compound & symmetry & case & functional & remark & calculated bandgap [eV] & measured \\
\hline
Ga$_3$AlMg$_2$O$_8$ & Cm & - & HSE06 & - & 5.15 & - \\
Sr2Eu2As2O & I4/mmm & - & HSE06 & - & 0.55 & - \\
GaMnF$_5$ & C2/c & - & HSE06 & - & 4.92 & - \\
LuSb2O4I & P4/mmm & - & HSE06 & - & 1.44 & - \\
AlCa$_3$Na$_3$P$_4$ & P6$_3$mc & - & evGW0 & - & 2.44 & - \\
BiAgSbS$_4$ & Imma & - & HSE06 & - & 0.00 & - \\
CaY2Te3 & P-3m1 & (11-20) surface, 4.4 Å film & HSE06 & - & 0.21 & - \\
Al$_5$ScN$_6$ & P3m1 & - & PBEsol & - & 3.02 & - \\
ZnCdMg$_2$Se$_4$ & Cm & (0 1 0) facet, 8.3 Å slab & r2SCAN+D3(BJ) & - & 2.74 & - \\
GaInCuNaTe$_4$ & I-4 & same cell size and shape as AgCuInGaTe$_4$ & HISS+SOC & - & 1.71 & - \\
EuNiOSe & P4/nmm & - & HSE06 & - & 0.00 & - \\
CsVO2(NO3)2 & P212121 & - & HSE06 & - & 3.16 & - \\
Na4TlIn3O8 & R-3m & - & HSE06 & - & 2.83 & - \\
NiPt$_2$Mg & P4/mmm & alternating spin-up and spin-down (001) planes & HSE06 & - & 0.00 & - \\
AgAuCl$_4$ (silver tetrachloroaurate) & C2/c & -2% isotropic strain within the (001) plane & SOGGA11-X & - & 3.76 & - \\
Mn$_7$SnP$_{12}$O$_{48}$ & P1 & - & r2SCAN+U & - & 0.00 & - \\
RhCa$_7$N$_6$ & Ibam & - & r2SCAN & - & 0.41 & - \\
C15H14N3O2Pd & P-1 & - & HSE06 & - & 2.53 & - \\
Cr$_6$TiP$_4$ & P-6m2 & - & HSE06 & - & 0.00 & - \\
MgCeTl$_2$Se$_4$ & P2/m & - & HSE06 & - & 0.94 & - \\
zinc metagermanate ilmenite & - & -0.75% isotropic strain within the (11-20) plane & HSE06 & - & 4.42 & - \\
Ag2BiO3 & Pnn2 & - & an optimally tuned hybrid with spin-orbit coupling & - & 1.51 & band gap 1.25 eV (orthorhombic Pnn2, ceramic, spectroscopic ellipsometry) \\
pyrophanite (manganese titanate) & - & - & r2SCAN+U & - & 2.64 & - \\
Ga$_3$B$_2$As$_5$ & Imm2 & - & HSEsol & - & 1.17 & - \\
Co5Ni & P4/mmm & on the lattice of Rh5Ni & r2SCAN & - & 0.00 & - \\
Pb$_2$SnCd$_3$As$_3$Sb$_3$ & Cm & - & PBEsol+SOC & - & 0.00 & - \\
Mg3B6C & P6/m & - & r2SCAN & - & 0.00 & - \\
SnCdAg$_2$Te$_4$ & I-42m & ε_[001] = -1%, uniaxial & r2SCAN & doubtful: the gap is so narrow that the bands may be crossed or inverted & 0.14 & - \\
MgSn5O6 & P4mm & at 3 GPa & PBE0@PBE & - & 0.95 & - \\
K3Cr2P3S12 & P21/c & - & rVV10 & it relaxed far from the starting structure & 1.64 & - \\
Al$_5$Ni$_3$Pt$_2$ & P2/m & - & mBEEF & - & 0.00 & - \\
Mo$_2$Ba$_5$N$_7$ & P-1 & - & r2SCAN & - & 1.08 & - \\